Measured properties

- TbHg (CsCl type, Pm-3m, 2 atoms per cell): cell volume V (experimental) 50.24 Å³
- Ba3Ga3N5 (C2/c, 88 atoms per cell, 293 K, diffraction): cell volume V (experimental) 1529 Å³
- (NH4)2PtCl6 (I1_1 cubic, Fm-3m, Z = 4): cell volume V (experimental) 951 Å³
- NiFe2O4 (alloy, Fd-3m, Z = 8, room-temperature powder XRD): cell volume V (experimental) 584.3 Å³
- PdPtF6 (LiSbF6 type, R-3, hexagonal axes, Z = 3): cell volume V (experimental) 311.9 Å³
- CrBO3 (R-3c, hexagonal axes, 30 atoms per cell, diffraction): cell volume V (experimental) 257.7 Å³
- PtMnSb (C1_b half-Heusler, F-43m, 12 atoms per cell): cell volume V (experimental) 238.3 Å³
- Y2O2S (La2O3 type, P-3m1, 5 atoms per cell): cell volume V (experimental) 81.17 Å³
- Co2MnO4 (cubic spinel, Fd-3m, Z = 8, powder XRD): cell volume V (experimental) 563.2 Å³
- CdI2 (P63mc, Z = 2): cell volume V (experimental) 214.4 Å³
- H4C6NClO2 (P-1, Z = 2, 90 K, diffraction): cell volume V (experimental) 309.2 Å³
- In3Yb (ordered Cu3Au type, Pm-3m, 4 atoms per cell): cell volume V (experimental) 98.38 Å³
- C (hexagonal, P63/mmc, 4 atoms per cell): cell volume V (experimental) 35.17 Å³
- LiUAsH8O10 (P4/n, Z = 2, diffraction): cell volume V (experimental) 462.9 Å³
- AgInTe2 (chalcopyrite, I-42d, 16 atoms per cell): cell volume V (experimental) 520.5 Å³
- LaRh2As2 (tetragonal, P4/nmm, 10 atoms per cell): cell volume V (experimental) 183.6 Å³
- Ba6Na2Mn2Ru2O17 (P63/mmc, Z = 2, diffraction): cell volume V (experimental) 870 Å³
- Co3TeO6 (R3, hexagonal axes, 30 atoms per cell, single crystal, 297 K, single-crystal X-ray diffraction): cell volume V (experimental) 322.9 Å³
- FeF2 (P42/mnm, 6 atoms per cell, diffraction): cell volume V (experimental) 72.99 Å³
- ThSe (Fm-3m, 8 atoms per cell, diffraction): cell volume V (experimental) 201.5 Å³
- Na5Hf2F13 (C2/m, 40 atoms per cell, 293 K, diffraction): cell volume V (experimental) 536.2 Å³
- Mg14Ge5O24 (Pbam, Z = 2, diffraction): cell volume V (experimental) 883.5 Å³
- Th6Mn23 (D8a, Fm-3m, 116 atoms per cell): cell volume V (experimental) 1927 Å³
- Ba3TaFe3Ge2O14 (langasite, P321, Z = 1, 300 K, x-ray powder diffraction): cell volume V (experimental) 338.3 Å³
- Na3Mn2SbO6 (C2/m, 24 atoms per cell, 298 K, diffraction): cell volume V (experimental) 281.2 Å³
- ErSi (Cmcm, Z = 4, diffraction): cell volume V (experimental) 164.1 Å³
- K2ZnC4N4 (Fd-3m, 88 atoms per cell, diffraction): cell volume V (experimental) 1972 Å³
- SiO2 (β-cristobalite, Fd-3m, 24 atoms per cell, cubic cell description): cell volume V (experimental) 368.6 Å³
- CeFeSi (tetragonal, P4/nmm, Z = 2, X-ray diffraction): cell volume V (experimental) 111.4 Å³
- K4SnO4 (P-1, Z = 2, diffraction): cell volume V (experimental) 356.9 Å³
- PrCrO3 (Pm-3m, 5 atoms per cell, diffraction): cell volume V (experimental) 58.86 Å³
- BaZnGeSe4 (Ama2, Z = 4): cell volume V (experimental) 801.8 Å³